Computed values

crystal, symmetry, theory, result, measured
CsTl4I5, P4/mmm, rev-vdW-DF2, density ρ 6.77 g/cc; E_hull (compound itself excluded from the hull) 15 meV/atom, -
K2Zn(CO3)2, "R-3m, No. 166", r2SCAN, density ρ 3.31 g/cc; E_hull (compound itself excluded from the hull) 11 meV/atom; crystal binding energy relative to isolated atoms 4.97 eV atom⁻¹, -
CaRh4P3, "P4/mmm, No. 123", r2SCAN, density ρ 7.56 g/cc; E_hull (compound itself excluded from the hull) 5 meV/atom; crystal binding energy relative to isolated atoms 5.25 eV atom⁻¹; DOS at the Fermi level 0.35 per eV per atom, -
Cs2BiTaO6, "Fm-3m, No. 225", r2SCAN+rVV10, density ρ 8.50 g/cc; E_hull (compound itself excluded from the hull) 148 meV/atom; crystal binding energy relative to isolated atoms 4.90 eV atom⁻¹, -
cubic Sc2O3, "Ia-3, No. 206", r2SCAN, density ρ 3.85 g/cc; E_hull (compound itself excluded from the hull) -898 meV/atom; crystal binding energy relative to isolated atoms 7.17 eV atom⁻¹, "density 3.864 g/cm³ (powder, given as specific gravity), cohesive energy 7.07 eV per atom (heats of formation)"
KLaTe2, "R-3m, No. 166", PBEsol, density ρ 4.772 g/cc; average nearest-neighbor distance ⟨dNN⟩ 3.284 Å; lattice parameter a 4.646 Å; c 24.19 Å; average of the 6 shortest interatomic distances from the Te site 3.362 Å, "a = 4.666 Å (single crystal, single-crystal X-ray diffraction)"
KNbTe2, "P63/mmc, No. 194", r2SCAN, density ρ 5.66 g/cc; crystal binding energy relative to isolated atoms 3.74 eV atom⁻¹, -
ThNiPb, "F-43m, No. 216", r2SCAN, density ρ 11.37 g/cc; E_hull (compound itself excluded from the hull) -102 meV/atom; crystal binding energy relative to isolated atoms 5.04 eV atom⁻¹, -